DFT results

Calculations on platinum(IV) selenide (#63) with r2SCAN yield a ħω_p (intraband, unscreened) of 5.81 eV, a lowest unscreened intraband plasma energy over electric-field directions of 1.42 eV, a lowest-energy plasmon of 20.77 eV, a solar absorptance at zero transmittance of 39 % and a hyperbolic window width of 1.45 eV. In the lab, PtSe2 (P-3m1) shows a plasma energy of 1.09 eV (in the basal plane, 10 K, Drude-Lorentz fit to infrared conductivity).